First-principles data

Q: What does r2SCAN meta-GGA give for HSn2Ta7 (space group #139)?
A: The net spin moment is 0.00 Bohr magnetons per atom.

Q: What does HSE06 hybrid DFT give for AgNi3Cu2 (space group P-3m1) (on the lattice of CoNi3Cu2) (remark: doubtful: the cell isn't fully relaxed)?
A: The net spin moment is 0.43 Bohr magnetons per atom.

Task: estimate the r2SCAN+rVV10 result for SnSe2 (space group C2/m).
Answer: net spin moment 0.00 Bohr magnetons per atom

Q: What does B3LYP give for double perovskite barium gadolinium niobate (space group #87)?
A: The net spin moment is 0.70 Bohr magnetons per atom.

Q: What does r2SCAN+rVV10 give for BrCl3Re (space group #61)?
A: The net spin moment is 0.00 Bohr magnetons per atom.

Q: What does r2SCAN meta-GGA give for CMn2Si2Y2 (space group #12)?
A: The net spin moment is 0.00 Bohr magnetons per atom.

Q: What does r2SCAN meta-GGA give for Hf3VIn2C2 (space group P3m1)?
A: The net spin moment is 0.00 Bohr magnetons per atom.

As measured, VPt3 (I4/mmm) has a saturation moment per atom of 0.025 μB (4.2 K, high-field magnetization to 150 kOe).
Task: estimate the PBE+D3 result for D022 VPt3 (space group I4/mmm) (remark: in its own antiferromagnetic order).
Answer: net spin moment 0.00 Bohr magnetons per atom

Task: estimate the GGA-PBEsol result for CdMn3O4 (space group #166).
Answer: net spin moment 0.00 Bohr magnetons per atom

Measurements on Fe2B (I4/mcm) find a saturation moment per atom of 1.27 μB (CuAl2 type).
Q: What does GGA-PBEsol give for tetragonal diiron boride?
A: The net spin moment is 1.08 Bohr magnetons per atom.

Task: estimate the HSE06 hybrid DFT result for CaFeGe2Ru (space group #119).
Answer: net spin moment 0.55 Bohr magnetons per atom

Task: estimate the r2SCAN+rVV10 result for SbSc5Se4 (space group #71).
Answer: net spin moment 0.00 Bohr magnetons per atom